Simulation summary

formula, symmetry, system, experimental value, functional, remark, volume per atom [Å3/atom]
vacancy-ordered double perovskite cesium hexabromotellurate, -, -, volume 35.71 Å³/atom (diffraction), PBE0, -, 39.2
AuSn, I4/mmm, -, AuSn (P63/mmc): volume 22.35 Å³/atom (diffraction), OFR2, -, 22.5
B2 CoGa, -, -, volume 11.92 Å³/atom (diffraction), HISS, -, 11.2
Ti2MnTl, P4/mmm, -, -, HSE06, doubtful: it relaxed to a cell whose proportions differ from the given one's by over 8%, 16.1
K2NpF6, Immm, -, -, r²SCAN, -, 16.9
CsErS2, P63/mmc, -, -, r2SCAN+rVV10, -, 27.9
ZnBiTe, Pmn21, -, -, SevenNet-0 (machine-learned potential), doubtful: it relaxed to a cell whose proportions differ from the given one's by over 8%, 28.9
Sr0.25La0.75Al4, I4/mmm, random alloy, -, r²SCAN, -, 21.4
Cu2InBSe4, I-4, -, -, r²SCAN, -, 20.6
Na2Ca2F7, P-4m2, -, -, r²SCAN, -, 13.7
DyB2C, P42/mbc, -, -, r²SCAN, -, 10.7
Sc6AsN5, P31m, +1% biaxial strain in the (0001) plane, -, HSE06, -, 15.8